RhZn (Pm-3m) (element: Rh) was studied in r2SCAN, initial state alone, where its mean Rh 3d5/2 core-electron binding energy (CEBE) neglecting final-state effects equals 305.93 eV and its site-to-site spread (max − min) of Rh 3d5/2 binding energies in the initial-state approximation equals 0.00 eV.
TiHfN (Pmn21) was studied in PET-OMAD-S (machine-learned potential), where its bulk modulus B0 equals 178 GPa.
Sn2NaS (R-3m) was studied in r2SCAN with spin-orbit coupling, where its signed inversion gap at the r2SCAN level (positive if normal, negative if inverted) equals -0.16 eV.
Within r²SCAN, Pt2Al3 (P-3m1) is found to have a calculated density of 9.80 g/cm^3, an energy relative to the most stable decomposition products of -59 meV atom⁻¹ and a Fermi-level density of states of 0.17 per eV per atom. In the lab, Pt2Al3 (phase not stated) shows a density of 9.862 g/cm³ (phase stable below 1794 K, X-ray).
Ga substituting for Zn (next to 4 S) in MgZn3S3Se (R3m) (1 in 12) was studied in PBEsol, where its energy of substitution equals 1.4 eV.
lithium iron(III) pyrophosphate (C2) was studied in r2SCAN+U, where its E_form equals -2.4 eV/atom.
Within PET-OMAD, quasi-harmonic to first order (on a structure that the potential relaxed and DFT didn't), PdCaAs (P-62m) is found to have an orientationally averaged coefficient of linear thermal expansion α at 300 K from a machine-learned interatomic potential of 15.9 ×10⁻⁶ K⁻¹, a mean Grüneisen constant at 300 K using a machine-learned force field of 1.97, a linear thermal expansion coefficient along the a axis at 300 K from a machine-learning potential of 12.8 ×10⁻⁶ K⁻¹, a linear thermal expansivity parallel to b at T = 300 K (machine-learned force field) of 12.8 ×10⁻⁶ K⁻¹ and an αc (300 K, MLIP) of 22.1 ×10⁻⁶ K⁻¹.
Within PBEsol, gallium(III) sulfide (C2) is found to have a calculated minimum direct band gap of 1.73 eV. In experiments on Ga2S3 (Cc), the band gap is 3.2 eV.
VTiCr2O8 (Imm2) was studied in r2SCAN+U, where its calculated density equals 4.64 g/cm^3.
Within r2SCAN+rVV10, a sheet of BiSbTe3 (R3m) (1 layer) (remark: doubtful) is found to have an E_vac − E_VBM of 5.3 eV.
GaInSe3 (P61) was studied in r²SCAN, where its calculated density equals 5.12 g/cm^3, its energy relative to the most stable decomposition products equals -12 meV atom⁻¹ and its cohesive energy equals 3.27 eV/atom.
Within r2SCAN+rVV10, Hg2CdZnSe4 (I-4) is found to have a net magnetic moment μ of 0.0 μ_B/atom.
Within revPBE, c-boron arsenide (biaxially strained by +2.25% in the (001) plane, cell otherwise fixed) is found to have a calculated Eg^dir of 3.002 eV. Experiment gives unstrained BAs (zinc blende, F-43m) a smallest direct gap of 4.12 eV (300 K, spectroscopic ellipsometry).
Within PBEsol, Ni2TiB (Fm-3m) is found to have a lowest optical phonon frequency at Γ (imaginary shown as negative) of 115.4 cm⁻¹.
ZnGeSbP (Cc) was studied in DD-r2SCANH with spin-orbit coupling, where its DD-r²SCANH direct–fundamental gap difference Eg,dir − Eg equals 0.15 eV.
Within r²SCAN, cesium zinc trifluoride (P63/mmc) (temperature: 300) is found to have a max. principal κL (300 K, BTE, r2SCAN) of 5.06 W/(m·K), a r2SCAN phonon thermal conductivity κph in the direction of poorest heat conduction at 300 K of 0.79 W/(m·K), a r2SCAN anisotropy ratio (max/min) of the lattice thermal conductivity κL at 300 K of 6.4, an isotope-pure κph at T = 300 K, averaged over directions (BTE, r2SCAN) of 2.29 W/(m·K), a mean phonon Γ/ω at 300 K (r2SCAN BTE) of 6.4 % and a phonon mean free path at 50% cumulative lattice thermal conductivity at 300 K (BTE, r2SCAN) of 9.0 nm.
Within r2SCAN+rVV10, Nb2CSe2 (R-3m) is found to have a calculated density of 6.75 g/cm^3, a cohesive energy of 6.25 eV/atom and a Fermi-level density of states of 0.20 per eV per atom.
HgPbSe2 (P3m1) was studied in optB86b-vdW, where its mean atomic volume equals 30 Å³/atom.
Cr3KS5 (C2/m) was studied in r²SCAN, where its calculated VBM–CBM gap equals 0.8 eV.
Within r²SCAN, bismuth zinc titanate (R3) is found to have a calculated density of 8.15 g/cm^3, an energy relative to the most stable decomposition products of 31 meV atom⁻¹ and a cohesive energy of 4.74 eV/atom.
NaCl-type lanthanum phosphide was studied in PBEsol, where its bulk modulus B0 equals 78 GPa. When LaP (Fm-3m) is measured, the bulk modulus is 67 GPa.
zinc-blende ZnS (F-43m) (-1.2% biaxial strain in the (001) plane) was studied in PBE, where its lowest optical phonon frequency at Γ (imaginary shown as negative) equals 267.9 cm⁻¹.
Sn2GeSi (11-20) (R3m) (8.6 Å layer with hydrogen surface passivation) was studied in LDA, where its surface electron affinity χ equals 3.5 eV.
Within PBE, Mg2BaSb2 (P-3m1) is found to have an effective mass of electrons of 0.32 m₀.